According to r2SCAN, HfSc3Ir2 [Fmm2, orthorhombic] has a frequency of the lowest Γ-point optical mode (negative values denote imaginary frequencies) of 99.39 cm^-1.
At the r2SCAN level, HfAgAu [I4mm, tetragonal] shows an electric field gradient asymmetry η at the hafnium nucleus of 0.00 and an electric field gradient asymmetry η at the silver nucleus of 0.00.
According to r2SCAN, SrBi2Al2O7 [R32, rhombohedral] has an average Sr vibrational frequency ω_av of 125 cm^-1, an average Bi vibrational frequency ω_av of 110 cm^-1, an average Al vibrational frequency ω_av of 479 cm^-1 and an average O vibrational frequency ω_av of 432 cm^-1.
At the r2SCAN+U level, CsGaUI6 [P-31c, trigonal] shows an energy above the convex hull of 117 meV atom⁻¹ and a density ρ of 4.13 g/cm³.
According to r2SCAN+U, thulium cobaltite [Pnma, orthorhombic] (T = 600 K) has a lattice contribution to the thermal conductivity along a within one grain of size 100 nm of 4.0 W m-1 K-1, a phonon thermal conductivity in the b direction inside one 100 nm grain of 3.8 W m-1 K-1 and a grain-interior phonon thermal conductivity parallel to c at 100 nm grain size of 3.4 W m-1 K-1.
According to r2SCAN, from the optical spectrum, HfCrSi [Pnma, orthorhombic] has an ω_p,intra of 2.84 eV.
According to r2SCAN, α-manganese molybdate has an atomic volume of 14 Å^3/atom. In the lab, it shows a volume of 14.23 Å³/atom (diffraction).
At the r2SCAN level, In2Sn7 [P-31m, trigonal] shows an In 5s electron count per atom (filled states) of 1.4, a normalized first moment of the occupied In 5s projected density of states about E_F of -4.40 eV, an In 5p electron count per atom (filled states) of 1.7, a normalized first moment of the occupied In 5p projected density of states about E_F of -4.08 eV, a Sn 5s electron count per atom (filled states) of 1.7 and a normalized first moment of the occupied Sn 5s projected density of states about E_F of -6.44 eV.